Simulation summary

formula  symmetry  case  method  result  experimental value
SnTa2  #62  element: Sn  PBEsol, harmonic, at constant volume  harmonic C_v(298 K) from PBEsol 72.0 J/(mol K)  -
anti-CdCl2-type Cs2O  -  pressure: 3 GPa  PET-OMAD-S (machine-learned potential)  S_298.15 126.18 J/(mol K)  Cs2O (hexagonal, R-3m) at ambient pressure: standard entropy = 146.9 J/(mol K) (298 K)
CsCl-type AlOs  -  -  PBEsol  average linear thermal expansion coefficient at 300 K 7.197 10⁻⁶/K; Grüneisen parameter at 300 K 1.976; heat capacity C_p at 300 K 45.82 J/(mol K); S_298.15 55.44 J/(mol K)  -
B4CZr3  #166  -  r2SCAN, quasi-harmonic to first order, at constant pressure, with the electrons' part, if any  constant-pressure heat capacity C_p at 300 K computed with the r2SCAN functional 137.6 J/(mol K)  -
ordered Sn0.375Si0.625  #215  -  PBEsol  Grüneisen parameter at 300 K 0.561; heat capacity C_p at 300 K 21.93 J/(mol K); S_298.15 28.44 J/(mol K)  -
O7Sr3Zr2  #139  -  PET-MAD corrected by r2SCAN, by thermodynamic integration  temperature of fusion (T_fus) 2496 K; heat of fusion by a potential corrected by DFT 334 kJ/mol; volume change on melting (DFT-corrected potential) 17.8 %  -
A15 IrNb3  -  -  PET-OMAD-S (machine-learned potential)  lowest zone-center optical phonon frequency (negative if imaginary) 107.5 cm⁻¹; average linear thermal expansion coefficient at 300 K 6.402 10⁻⁶/K; Grüneisen parameter at 300 K 1.665; heat capacity C_p at 300 K 96.56 J/(mol K); S_298.15 142.92 J/(mol K)  -
RuP2  Pnnm  -  PET-MAD, harmonic (on a structure that the potential relaxed and DFT didn't)  upper edge divided by lower edge of the lowest-frequency gap in the phonon spectrum computed with a machine-learning force field (1 without a gap) 1; MLIP zero-point energy E_ZPE 49.8 meV per atom; vibrational entropy at 298 K from a machine-learning potential 66.0 J/(mol K); MLIP harmonic C_V(298 K) 64.5 J/(mol K)  -
Mg2Rh5SiB2  P4/mbm  -  PBEsol, quasi-harmonic to first order, at constant pressure, with the electrons' part, if any  heat capacity at constant pressure at 300 K by PBEsol 219 J/(mol K)  -
Ba2O6SrTe  #148  -  PBEsol, harmonic, at constant volume  harmonic C_v(298 K) from PBEsol 205 J/(mol K)  -
wurtzite SZn  #186  pressure: 7.5 GPa  PET-OMAD-S (machine-learned potential)  lowest zone-center optical phonon frequency (negative if imaginary) 59.77 cm⁻¹; average linear thermal expansion coefficient at 300 K 3.160 10⁻⁶/K; CTE perpendicular to c at 300 K 1.008 10⁻⁶/K; α_c at 300 K 7.466 10⁻⁶/K; Grüneisen parameter at 300 K 0.503; heat capacity C_p at 300 K 43.88 J/(mol K)  SZn (phase not stated) at ambient pressure: heat capacity = 11 cal/(mol K); SZn (wurtzite 2H, P63mc) at ambient pressure: linear thermal expansion coefficient = 6.2 10⁻⁶/K (298 K, average coefficient); SZn (zincblende, F-43m) at ambient pressure: Grüneisen parameter = -0.14 (low-temperature limit, from thermal expansion)
Ag4Cd2Sr  #139  -  r2SCAN, quasi-harmonic to first order, at constant pressure, with the electrons' part, if any  constant-pressure heat capacity C_p at 300 K computed with the r2SCAN functional 181.3 J/(mol K)  -
BeHgS2  P-4m2  -  PBEsol  lowest zone-center optical phonon frequency (negative if imaginary) 66.15 cm⁻¹; average linear thermal expansion coefficient at 300 K 6.302 10⁻⁶/K; Grüneisen parameter at 300 K 0.771; heat capacity C_p at 300 K 85.60 J/(mol K); S_298.15 116.84 J/(mol K)  -
rock-salt CZr  #225  -  PET-OMAD-S (machine-learned potential)  average linear thermal expansion coefficient at 300 K 4.339 10⁻⁶/K; Grüneisen parameter at 300 K 1.203; heat capacity C_p at 300 K 38.22 J/(mol K); S_298.15 34.78 J/(mol K)  linear thermal expansion coefficient = 7 10⁻⁶/K (ceramic), heat capacity = 9 cal/(mol K) (single crystal, 298.15 K), standard entropy = 33.3 J/(mol K) (cubic, 298 K)
B1 BrK  -  -  PBEsol  average electronic part of the relative permittivity 2.615; average linear thermal expansion coefficient at 300 K 39.76 10⁻⁶/K; Grüneisen parameter at 300 K 1.600; heat capacity C_p at 300 K 51.86 J/(mol K); S_298.15 96.34 J/(mol K); orientationally averaged refractive index in the long-wavelength limit 1.617  electronic permittivity = 2.33 (NaCl structure, square of refractive index), linear thermal expansion coefficient = 38.5 10⁻⁶/K (cubic, 300 K), Grüneisen parameter = 1.43 (adiabatic decompression), heat capacity = 52.189 J/(mol K) (298.15 K, from polynomial fit to data), standard entropy = 95.9 J/(mol K) (298.15 K, evaluated compilation), refractive index = 1.53 (infrared window)
Mo3Ni  #221  -  PBEsol  lowest zone-center optical phonon frequency (negative if imaginary) 189.9 cm⁻¹; average linear thermal expansion coefficient at 300 K 7.532 10⁻⁶/K; Grüneisen parameter at 300 K 2.094; heat capacity C_p at 300 K 97.36 J/(mol K); S_298.15 128.60 J/(mol K)  -
Sc2GaN3  I4/mmm  -  PET-OMAD-S (machine-learned potential)  lowest zone-center optical phonon frequency (negative if imaginary) 84.29 cm⁻¹; average linear thermal expansion coefficient at 300 K 11.46 10⁻⁶/K; CTE perpendicular to c at 300 K 14.21 10⁻⁶/K; α_c at 300 K 5.947 10⁻⁶/K; Grüneisen parameter at 300 K 2.329; heat capacity C_p at 300 K 118.56 J/(mol K)  -
GaH3Na  #12  -  PBEsol, harmonic  PBEsol first phonon gap edge ratio (upper/lower, 1 if gapless) 1.15; phonon zero-point energy (ZPE) with the PBEsol functional 118.3 meV per atom; phonon entropy at 298 K calculated with the PBEsol functional 99.5 J/(mol K); harmonic C_v(298 K) from PBEsol 74.0 J/(mol K)  -
ullmannite-type PdSSb  #198  -  a learned potential, harmonic, at constant volume, on a structure that the potential relaxed and DFT didn't  MLIP harmonic C_V(298 K) 69.9 J/(mol K)  -
AlSiY  #187  -  PBEsol, quasi-harmonic to first order, at constant pressure  heat capacity at constant pressure at 300 K by PBEsol 67.8 J/(mol K)  -
BIn3P4  #215  -  PBEsol  average linear thermal expansion coefficient at 300 K 4.931 10⁻⁶/K; Grüneisen parameter at 300 K 0.723; heat capacity C_p at 300 K 172.08 J/(mol K); S_298.15 218.40 J/(mol K); birefringence (n_e − n_o) 0.000  -
Li3Sb2Sm  #164  -  PBEsol, harmonic, at constant volume  harmonic C_v(298 K) from PBEsol 135.0 J/(mol K)  -
CdY  #221  -  PET-OMAD-S (machine-learned potential)  average linear thermal expansion coefficient at 300 K 14.24 10⁻⁶/K; Grüneisen parameter at 300 K 1.529; heat capacity C_p at 300 K 49.84 J/(mol K); S_298.15 91.64 J/(mol K)  -
BiSe2Tl  #166  -  PBEsol  lowest zone-center optical phonon frequency (negative if imaginary) 46.43 cm⁻¹; average linear thermal expansion coefficient at 300 K 19.25 10⁻⁶/K; Grüneisen parameter at 300 K 1.729; heat capacity C_p at 300 K 101.08 J/(mol K); S_298.15 202.48 J/(mol K)  -
Mg4PbSi  P4/mmm  -  PET-OMAD-S (machine-learned potential)  average linear thermal expansion coefficient at 300 K 18.33 10⁻⁶/K; Grüneisen parameter at 300 K 1.518; heat capacity C_p at 300 K 142.98 J/(mol K); S_298.15 193.14 J/(mol K)  -
Er2NiSn6  #65  -  PBEsol, quasi-harmonic to first order, at constant pressure, with the electrons' part, if any  heat capacity at constant pressure at 300 K by PBEsol 225.9 J/(mol K)  -
Ag2GaITe2  #119  element: Ag  r2SCAN, harmonic, at constant volume  r²SCAN-calculated harmonic lattice heat capacity C_v at 298 K 145.8 J/(mol K)  -
BeCN2  Cmc21  -  r2SCAN, harmonic  r2SCAN first phonon gap ω_top/ω_bottom (no gap = 1) 1.02; zero-point energy E_ZP from r2SCAN phonons 143.0 meV per atom; entropy of lattice vibrations at 298 K at the r2SCAN level 26.0 J/(mol K)  -
KNaTe  Pnma  -  a learned potential, quasi-harmonic to first order, at constant pressure, on a structure that the potential relaxed and DFT didn't  constant-pressure heat capacity at 300 K from a machine-learning potential 75.6 J/(mol K)  -
AlGa2P2Sb  #156  -  PET-OMAD-S (machine-learned potential)  S_298.15 176.28 J/(mol K)  -
In2Ni3Pb  #191  -  PET-OMat corrected by r2SCAN, by thermodynamic integration  heat of fusion by a potential corrected by DFT 94.2 kJ/mol; volume change on melting (DFT-corrected potential) 2.4 %; temperature of fusion (T_fus) 950 K  -
AlB2-type B2Y  #191  pressure: 12 GPa  PBEsol  lowest zone-center optical phonon frequency (negative if imaginary) 383.6 cm⁻¹; average linear thermal expansion coefficient at 300 K 4.045 10⁻⁶/K; CTE perpendicular to c at 300 K 3.133 10⁻⁶/K; α_c at 300 K 5.869 10⁻⁶/K; Grüneisen parameter at 300 K 1.006; heat capacity C_p at 300 K 52.14 J/(mol K)  B2Y (P6/mmm) at ambient pressure: linear thermal expansion coefficient = 8.5 10⁻⁶/K (along c, 300 to 900 K), linear thermal expansion coefficient = 9.4 10⁻⁶/K (in the basal plane, 300 to 900 K), linear thermal expansion coefficient = 8.5 10⁻⁶/K (along c, 300 to 900 K)